At the DFT-r2SCAN level, Ba1 O6 Ru1 Sb1 (P312, No. 149) shows a vibrational entropy (50 K) of 18.9 J/(mol K), a vibrational entropy (100 K) of 55.8 J/(mol K), a vibrational entropy (200 K) of 126.0 J/(mol K), a vibrational entropy (298 K) of 187.2 J/(mol K), a vibrational entropy (600 K) of 321.3 J/(mol K) and a vibrational entropy (1000 K) of 430.2 J/(mol K). At the DFT-r2SCAN level, YFeCuGe2 (I-4m2) shows an energy above hull of 32 meV/atom, a cohesive energy of 4.57 eV/atom, a states at Fermi level of 0.45 per eV per atom, an unenhanced Sommerfeld coefficient of 5.30 mJ/(mol K²) and a density of 6.99 g/cm³. At the DFT-r2SCAN level, Ba1 Ir1 O6 Rh1 (P312, No. 149) shows an isochoric heat capacity (50 K) of 38.7 J/(mol K), an isochoric heat capacity (100 K) of 76.5 J/(mol K), an isochoric heat capacity (200 K) of 135.9 J/(mol K), an isochoric heat capacity (298 K) of 171.0 J/(mol K), an isochoric heat capacity (600 K) of 207.9 J/(mol K) and an isochoric heat capacity (1000 K) of 218.7 J/(mol K). According to DFT-r2SCAN, Al2 Co1 Si2 (C2/m, No. 12) has a vibrational entropy (50 K) of 3.5 J/(mol K), a vibrational entropy (100 K) of 22.0 J/(mol K), a vibrational entropy (200 K) of 71.0 J/(mol K), a vibrational entropy (298 K) of 111.0 J/(mol K), a vibrational entropy (600 K) of 191.5 J/(mol K) and a vibrational entropy (1000 K) of 253.5 J/(mol K). According to DFT-r2SCAN, Cu1 Ga2 In1 (Cmcm, No. 63) has an energy above hull of 95 meV/atom, a cohesive energy of 2.97 eV/atom, a states at Fermi level of 0.37 per eV per atom, an unenhanced Sommerfeld coefficient of 3.52 mJ/(mol K²) and a density of 7.52 g/cm³. According to DFT-r2SCAN, Nb1 W5 (Cmmm, No. 65) has an energy above hull of 9 meV/atom, a cohesive energy of 7.75 eV/atom, a states at Fermi level of 0.35 per eV per atom, an unenhanced Sommerfeld coefficient of 4.92 mJ/(mol K²), a density of 17.31 g/cm³ and a formation energy with spin-orbit coupling of -0.035 eV/atom. According to DFT-r2SCAN, LaScMgIn (F-43m) has an energy above hull of 69 meV/atom, a cohesive energy of 3.37 eV/atom, a states at Fermi level of 0.76 per eV per atom, an unenhanced Sommerfeld coefficient of 7.16 mJ/(mol K²) and a density of 5.03 g/cm³. At the DFT-r2SCAN level, As1 Bi1 La1 Pd2 (P4/nmm, No. 129) shows an energy above hull of 97 meV/atom, a cohesive energy of 4.32 eV/atom, a states at Fermi level of 0.33 per eV per atom, an unenhanced Sommerfeld coefficient of 3.90 mJ/(mol K²), a density of 9.47 g/cm³ and a formation energy with spin-orbit coupling of -0.835 eV/atom. At the DFT-r2SCAN level, Al2 Cu2 Ni1 Pd1 Zr2 (P-4m2, No. 115) shows an energy above hull of 20 meV/atom, a cohesive energy of 4.96 eV/atom, a states at Fermi level of 0.37 per eV per atom, an unenhanced Sommerfeld coefficient of 7.04 mJ/(mol K²) and a density of 7.25 g/cm³. According to DFT-r2SCAN, As2 Ca1 Pd2 (P4/mmm, No. 123) has an energy above hull of 47 meV/atom, a cohesive energy of 3.97 eV/atom, a states at Fermi level of 0.30 per eV per atom, an unenhanced Sommerfeld coefficient of 3.50 mJ/(mol K²) and a density of 6.97 g/cm³. Experiment gives As2 Ca1 Pd2 (I4/mmm) a Sommerfeld coefficient of 6.5 mJ/(mol K²) (from 0.45 to 4.5 K, from the normal-state heat capacity, on a single crystal). According to DFT-r2SCAN, Ag4 Ge2 Mn1 S7 (Cc, No. 9) has an isochoric heat capacity (50 K) of 123 J/(mol K), an isochoric heat capacity (100 K) of 207 J/(mol K), an isochoric heat capacity (200 K) of 291 J/(mol K), an isochoric heat capacity (298 K) of 321 J/(mol K), an isochoric heat capacity (600 K) of 342 J/(mol K) and an isochoric heat capacity (1000 K) of 346 J/(mol K). At the PBEsol+DMFT level, Al3 Rh2 (I4/mmm, No. 139) shows an electronic heat capacity coefficient γ of 7.150 mJ/(mol K²). According to PET-OMat, harmonic, on a structure that the potential relaxed and DFT didn't, Sc6Ge (C2/m) has a ratio of the lowest phonon gap's upper edge to its lower (1 if there is no gap) by a learned potential of 1, a zero-point energy by a learned potential of 29.3 meV per atom and a vibrational entropy at 298 K by a learned potential of 236.6 J/(mol K). At the PBEsol+DMFT level, N1 V6 Zn2 (P4/mmm, No. 123) (at the lattice parameters of Ni6Zn2N) shows an electronic heat capacity coefficient γ of 21.753 mJ/(mol K²). According to PBEsol+DMFT, CoZnSn (Amm2) has an electronic heat capacity coefficient γ of 5.850 mJ/(mol K²). According to DFT-PBEsol, molybdenum triboride (MoB3) (R-3m, No. 166) has a lowest optical phonon at the zone centre (negative if imaginary) of 255.3 cm⁻¹, a mean linear thermal expansion coefficient at 300 K of 3.834 10⁻⁶/K, a mean Grüneisen parameter at 300 K of 1.203, a heat capacity at constant pressure at 300 K of 58.80 J/(mol K) and an entropy at 298.15 K of 41.36 J/(mol K). At the PBEsol+DMFT level, distrontium cuprate (Sr2CuO3) (Immm, No. 71) ((100)-plane biaxial strain: +3%) shows an electronic heat capacity coefficient γ of 2.682 mJ/(mol K²). At the DFT-r2SCAN level, Al4 Ca1 Ni2 Y1 (Amm2, No. 38) shows an energy above hull of 9 meV/atom, a cohesive energy of 4.32 eV/atom, a states at Fermi level of 0.50 per eV per atom, an unenhanced Sommerfeld coefficient of 9.36 mJ/(mol K²) and a density of 4.07 g/cm³. According to DFT-r2SCAN, Au3In in which Pd and Sn respectively replace 5 of 18 Au and 1 of 6 In atoms has a volume change on forming from the elements of -8.11 %, a heat of formation of -0.267 eV/atom and an energy above competing phases of -0.00033 eV/atom. At the r2SCAN+U level, BaFeSi4O10 (P21212) shows a vibrational entropy (50 K) of 29 J/(mol K), a vibrational entropy (100 K) of 85 J/(mol K), a vibrational entropy (200 K) of 195 J/(mol K), a vibrational entropy (298 K) of 288 J/(mol K), a vibrational entropy (600 K) of 502 J/(mol K) and a vibrational entropy (1000 K) of 686 J/(mol K). According to DFT-r2SCAN, YCoGa5 (P4/mmm) has an electron phonon coupling lambda of 0.29, a three lowest branches share of lambda of 25 %, a superconducting temperature of 0.00 K, a superconducting temperature anisotropic of 0.00 K, a Sommerfeld coefficient with phonon enhancement of 5.6 mJ/(K² mol of formula units) and a states of both spins at Fermi level of 0.26 per eV per atom. Measurements on it find a Sommerfeld coefficient of 6.643 mJ/(mol K²) (from the heat capacity, on a single crystal). According to r2SCAN+rVV10, Au1 Cd1 Rb1 S2 (Pcca, No. 54) has a vibrational entropy (50 K) of 50.5 J/(mol K), a vibrational entropy (100 K) of 102.0 J/(mol K), a vibrational entropy (200 K) of 171.5 J/(mol K), a vibrational entropy (298 K) of 217.5 J/(mol K), a vibrational entropy (600 K) of 302.0 J/(mol K) and a vibrational entropy (1000 K) of 365.0 J/(mol K). At the DFT-r2SCAN level, Ge3 La2 (Immm, No. 71) shows an energy above hull of 65 meV/atom, a cohesive energy of 4.71 eV/atom, a states at Fermi level of 0.32 per eV per atom, an unenhanced Sommerfeld coefficient of 3.75 mJ/(mol K²) and a density of 6.54 g/cm³. At the DFT-r2SCAN level, Ge2 Ir1 (C2/m, No. 12) shows an energy above hull of 39 meV/atom, a cohesive energy of 5.19 eV/atom, a states at Fermi level of 0.32 per eV per atom, an unenhanced Sommerfeld coefficient of 2.25 mJ/(mol K²), a density of 11.38 g/cm³ and a formation energy with spin-orbit coupling of -0.213 eV/atom.